compound & symmetry & system & method & volume [Å³/atom] & experimental value \\
\hline
Li$_{3}$FeZrN$_{3}$ & R3m & - & r2SCAN meta-GGA & 9.9 & - \\
AlBP$_{2}$ & P3m1 & - & PET-OMat-S (machine-learned potential) & 16.1 & - \\
KSCN & Cm & - & r2SCAN meta-GGA & 25.4 & KSCN (Pbcm): volume 20.93 Å³/atom (diffraction) \\
MnVO2 & R-3m & - & r2SCAN meta-GGA & 10.3 & - \\
BaGe$_{2}$S$_{5}$ & P31m & - & r2SCANh & 24.8 & BaGe2S5 (Fd-3m): volume 25.84 Å³/atom (diffraction) \\
zinc blende ZnO & - & +1% biaxial strain in the (001) plane & Tersoff (force field) & 11.9 & unstrained ZnO (P63mc): volume 11.80 Å³/atom (diffraction) \\
YbNiGeH & P4/nmm & - & DFT (PBEsol) & 13.5 & - \\
Y$_{2}$MnCo$_{3}$ & P6/mmm & - & r2SCAN meta-GGA & 17.9 & - \\